formula, symmetry, system, functional, V/N [Å³ per atom], experiment
Ba₂ZnB₂O₆, R-3m, -, r2SCAN, 12.5, Ba2ZnB2O6 (Pca21): volume = 15.12 Å³/atom (diffraction)
Y₈ON, C2, -, r2SCAN, 29.5, -
LaYSn, I4/mmm, -, r2SCAN, 32.5, -
CrFe2Pt8, C2/m, -, r2SCAN, 14.7, -
Ti₆PtSb₂, P-62m, -, r2SCAN, 18.1, -
UCo₃B₂, P6/mmm, -, r2SCAN, 10.6, volume = 10.89 Å³/atom (diffraction)
Ce3Co2Zn2, C2/m, at 6 GPa, PET-OMat-S (machine-learned potential), 18.8, -
CsLiPdF₆, P312, -, r2SCAN+D3(BJ)-ATM, 17.2, -
SrNiCu₃, Cmcm, -, r2SCAN, 16.1, -
geikielite (MgTiO₃), -, uniaxial [0001] strain of -4.5%, rigid-ion Morse (force field), 10.3, unstrained MgTiO3 (R-3): volume = 10.25 Å³/atom (diffraction)
AlCrF6, P-31c, -, r2SCAN+U, 10.6, -
SmCo₉Si₄, I4/mcm, -, r2SCAN, 12.2, volume = 12.45 Å³/atom (diffraction)